{"formula": "zinc-blende Si0.5Ge0.5", "case": "vacant Ge site adjacent to a P-on-Si substitution, ordered mixed crystal", "xc": "HSE", "remark": "P_Si–v_Ge(-2) can rearrange into a lower defect; P_Si(+1) can rearrange into a lower defect; v_Ge(-3) can rearrange into a lower defect", "binding energy Eb (EF at the CBM, energy released on pairing) [eV]": 1.59}
{"formula": "BaLa2Mn3O9", "sg": "P-3c1", "xc": "r2SCAN+U", "E_f [eV atom⁻¹]": -2.9}
{"formula": "melt-quenched amorphous Te0.45S0.35Si0.15Ge0.05", "xc": "r2SCAN+rVV10", "remark": "a learned potential made the glass; the alloy has partly unmixed", "constant-volume specific heat (harmonic approximation, 100 K) [J/(g K)]": 0.202, "constant-volume specific heat (harmonic approximation, 150 K) [J/(g K)]": 0.241, "constant-volume specific heat (harmonic approximation, 200 K) [J/(g K)]": 0.265, "constant-volume specific heat (harmonic approximation, 250 K) [J/(g K)]": 0.282, "constant-volume specific heat (harmonic approximation, 300 K) [J/(g K)]": 0.293, "constant-volume specific heat (harmonic approximation, 400 K) [J/(g K)]": 0.305}
{"formula": "Ba2Si5N8", "sg": "Pmn21, #31", "case": "H in an interstitial position", "xc": "r2SCAN with HSE06 band edges", "(+1/−1) defect level above the top of the valence band [eV]": 2.62, "(+1/−1) defect level below the bottom of the conduction band [eV]": 1.51}
{"formula": "anhydrous magnesium sulfate", "sg": "I41/amd, #141", "xc": "r²SCAN", "calculated band-gap energy [eV]": 6.8}
{"formula": "Cs3NaV2Cl9", "sg": "C2/m", "xc": "r2SCAN+U+rVV10 shifted to the HSE06 gap", "optical absorption coefficient for vertical transitions at a wavelength of 589 nm [per μm]": 0.29, "ideal solar cell efficiency for a 0.5 μm thick absorber with direct absorption only [%]": 1.4}
{"formula": "Sr2SiSe4", "sg": "Ama2, #40", "xc": "r2SCAN and r2SCAN+rVV10", "remark": "signs depend on the cell's orientation", "r23 (ionic) [pm/V]": -0.10, "r51 (ionic) [pm/V]": -0.21, "r42 (ionic) [pm/V]": -0.04, "r13 (ionic) [pm/V]": -0.05, "r33 (ionic) [pm/V]": 0.73}
{"formula": "RbPtO2", "sg": "Cmcm, #63", "xc": "r²SCAN", "shear modulus of elasticity [GPa]": 13.9, "modulus of elasticity [GPa]": 36.6, "transverse contraction ratio": 0.32, "ρ [g cm⁻³]": 5.93, "bulk modulus of elasticity [GPa]": 19.5, "universal elastic anisotropy index": 8.9}
{"formula": "HgBr3", "sg": "C2", "xc": "r²SCAN", "remark": "doubtful: it relaxed to a cell whose proportions differ from the given one's by over 8%", "E_f [eV atom⁻¹]": -0.5}
{"formula": "Zn6SeSTe4", "sg": "I222, #23", "xc": "GGA-PBEsol", "lowest ω_opt(Γ) (< 0 if imaginary) [cm^-1]": 43.67}
{"formula": "alpha-iron sesquioxide", "xc": "HSEsol", "polycrystalline shear modulus G [GPa]": 98.2, "Young's modulus (isotropic average) [GPa]": 258, "aggregate Poisson's ratio": 0.315, "elastic stiffness constant C11 [GPa]": 389, "elastic stiffness constant C12 [GPa]": 187, "elastic stiffness constant C13 [GPa]": 154, "measured": "shear modulus 91 GPa (hematite, 298 K), Young's modulus 200 GPa (hematite, approximate), Poisson's ratio 0.311 (298 K), C11 355.9 GPa (single crystal, 298 K, ultrasonic)"}
{"formula": "La4AsTeSe2", "sg": "P2/m, #10", "xc": "r2SCAN+rVV10", "elastic constant C46 [GPa]": 26.1}